* KAcSe₄ (space group P4/nbm, tetragonal): r2SCAN+rVV10 ΔE_f -1.42 eV/atom
* Ti₂GeSi₃ (space group C222₁, orthorhombic): DFT-r2SCAN shear elastic modulus 114 GPa, E 269 GPa, Poisson coefficient 0.18, mass density 4.84 g/cc, bulk modulus 139 GPa, elastic anisotropy index Aᵁ 0.36
* perovskite BaZrS3 (space group Pnma), interstitial H: DD-RSH-CAM (0/+1) donor level above the valence band 1.99 eV, (0/+1) donor level below the conduction band 0.00 eV
* PdSi–In₂AsP (001) interface: r2SCAN with HSE06 band edges (remark: this method failed a lab check: a barrier's change between two contacts on one III–V crystal; this method failed a lab check: a barrier's change between two nitrides or other such compounds on Si or Ge) barrier height Φ_Bn 0.05 eV, barrier height Φ_Bp 0.70 eV
* BaNiF₆, (112̄0) thin film, roughly 11 Å in thickness, outermost F sites occupied by Cl: optB88-vdW E_vac − E_F 5.86 eV
* Y₂Mo₂O₇ pyrochlore, ε_[001] = +1.6%, uniaxial: DFT-PBEsol atomic volume 12.1 A^3/atom; vs measured: unstrained Y2Mo2O7 (Fd-3m): volume 12.17 Å³/atom (diffraction)
* RbAu(SO₄)₂ (space group C2/m, monoclinic): DFT-r2SCAN electron effective mass along b 0.74 m_e
* I4/mmm Y₂BiO₂ (103)/Fm3̄m MgO (100): r2SCAN+rVV10 shortest nearest-neighbor distance across the interface 2.05 Å, interfacial dipole 0.913 eV
* Bi₂Se₃ (space group P2₁/m, monoclinic): PET-OMAD-S (machine-learned potential) (remark: without LO-TO splitting) highest Γ-point phonon frequency 171 cm-1; vs measured: Bi2Se3 (R-3m): highest zone-centre phonon 178 cm⁻¹ (at 4 K, by Raman scattering, on a single crystal)
* NiAs-type AuSn, uniaxial strain ∥ [11̄00]: +3%, transverse dimensions constant: HISS min. optical phonon freq. at Γ (imag. as negative) 45.39 cm-1
* LaThRu₂As₂O₂ (space group P4mm, tetragonal): linear response in r2SCAN λ 0.22
* TiSi₃O₈ (space group P2/m, monoclinic), +0.5% biaxial strain parallel to (001): DFT-r2SCAN lattice constant a 4.307 Å, lattice parameter b 2.746 Å, cell length c 8.609 Å, mass density 4.243 g/cc, ⟨d_NN⟩ 1.801 Å, minimum distance from O to its nearest neighbors 1.776 Å